Formula  Symmetry  Case  Functional  Remark  Result  lab value
TaVO5  P21/c  F on O's site, site 4e at 0.01 0.52 0.26  r2SCAN with HSE06 band edges  further charges may be stable  unpaired-spin count for q = +1 0.00; unpaired-spin count for q = 0 1  -
orthorhombic MgMoO6Te  #18  -  r2SCAN+rVV10  -  bulk modulus B0 68 GPa  -
Zr3Zn4In2  C2/m  -  DFT-r2SCAN  -  imaginary part of the interband dielectric function at 0.5 eV 23; imaginary part of the interband dielectric function at 0.75 eV 23; imaginary part of the interband dielectric function at 1 eV 24; imaginary part of the interband dielectric function at 1.25 eV 24; imaginary part of the interband dielectric function at 1.5 eV 23; imaginary part of the interband dielectric function at 2 eV 18  -
orthorhombic intermetallic TaV3Mo4  #47  -  DFT-r2SCAN  -  ΔEf -0.12 eV/atom  -
orthorhombic Li2O3Si  #36  -  vdW-DF-cx  -  lattice constant a 9.439 Å; cell length b 5.412 Å; lattice parameter c 4.681 Å  a = 9.36, b = 5.395, c = 4.675 Å (diffraction, on the paper's own axes)
tetragonal B2CNi2Sr  #139  -  DFT-r2SCAN  -  B–C nearest-neighbor distance 1.47 Å; Ni–B nearest-neighbor distance 2.12 Å; Sr–C nearest-neighbor distance 2.64 Å  -
monoclinic P2SiZr  #6  -  DFT-r2SCAN  -  zz component of the Zr electric-field-gradient tensor in its principal axis system 4.54 ×10²¹ V/m²; quadrupole asymmetry parameter for zirconium 0.22; absolute value of the nuclear quadrupole coupling constant of zirconium 19.3 MHz; highest ν_NQR(Zr) 5.74 MHz; zz component of the Si electric-field-gradient tensor in its principal axis system -3.75 ×10²¹ V/m²; quadrupole asymmetry parameter for silicon 0.28  -
amorphous Ta0.64La0.36O2.14  -  -  r2SCAN+rVV10  a learned potential made the glass  harmonic heat capacity at 500 K 0.350 kJ/(kg K); harmonic heat capacity at 600 K 0.361 kJ/(kg K)  -